Computed values

Task: estimate the r2SCAN result for BaAgScS3 in P21/m (at 300 K).
Answer: frequency ω at which the normalized cumulative κL of 100 nm grains reaches 50% 39 1/cm and frequency ω at which the normalized cumulative κL of 100 nm grains reaches 90% 180 1/cm

Q: What does WC give for AsAu4K2P in I-4 (1 + 1 superlattice)?
A: The theoretical band gap is 0.77 eV.

Experimentally, F2Ni (P42/mnm) has a band gap of 9.0 eV.
Q: What does GW (G0W0@HSE06) give for PdF2-type F2Ni in Pa-3?
A: The theoretical band gap is 7.72 eV.

Task: estimate the r2SCAN result for C3La2Rh5 in P4/mbm.
Answer: n(C 2p) per atom summed over filled states 3.1 and occupied C 2p band centre relative to EF -5.21 eV

Task: estimate the r2SCAN+U result for Ba4FeO8Ru in Cmmm (at 300 K).
Answer: frequency ω at which the normalized cumulative κL of 100 nm grains reaches 50% 66 1/cm and frequency ω at which the normalized cumulative κL of 100 nm grains reaches 90% 242 1/cm

In experiments on O4TaY (P2/c), the Young's modulus is 182 GPa (film, nanoindentation).
Q: What does r2SCAN give for fergusonite O4TaY in C2/c?
A: The Hill shear modulus is 77.74 GPa, the Hill-averaged Young's modulus is 201.4 GPa, the ν (Hill average) is 0.295, the longitudinal sound speed in the polycrystalline material is 5.970 km s⁻¹, the polycrystalline shear wave velocity is 3.217 km s⁻¹ and the elastic Debye temperature θD is 463.2 K.

Task: estimate the HSE06 result for RbMnAs in P4/nmm.
Answer: theoretical minimum vertical gap between the valence and conduction bands 1.71 eV

Task: estimate the HSEsol result for BiCs8S40Si8Ta7 in P1.
Answer: formation energy from the elements -1.05 eV per atom

Q: What does r2SCAN+rVV10 give for S2Sb2Se in R-3m?
A: The χ (monolayer) is 5.05 eV, the layer height h from lowest to highest nucleus is 6.67 Å, the monolayer strain on release from the crystal is -0.3 %, the interlayer spacing in the crystal is 9.43 Å and the minimum interlayer atom–atom distance is 3.59 Å.

Q: What does r2SCAN give for Ca3N5NaSi2 in C2/c?
A: The net spin moment is 0.00 μB per atom.

Q: What does r2SCAN give for Ba2PdSr2 in P4/mmm?
A: The imaginary part of the interband dielectric function at 0.5 eV is 36, the imaginary part of the interband dielectric function at 0.75 eV is 33, the imaginary part of the interband dielectric function at 1 eV is 26, the imaginary part of the interband dielectric function at 1.25 eV is 17, the imaginary part of the interband dielectric function at 1.5 eV is 16 and the imaginary part of the interband dielectric function at 2 eV is 6.1.

Task: estimate the HSE06+BSE result for Rb3SbF6 in R3.
Answer: Eb^exc of the direct-exciton ground state 1.857 eV, lowest bright exciton energy 4.047 eV and refractive index n at 589 nm with electron-hole interaction 1.632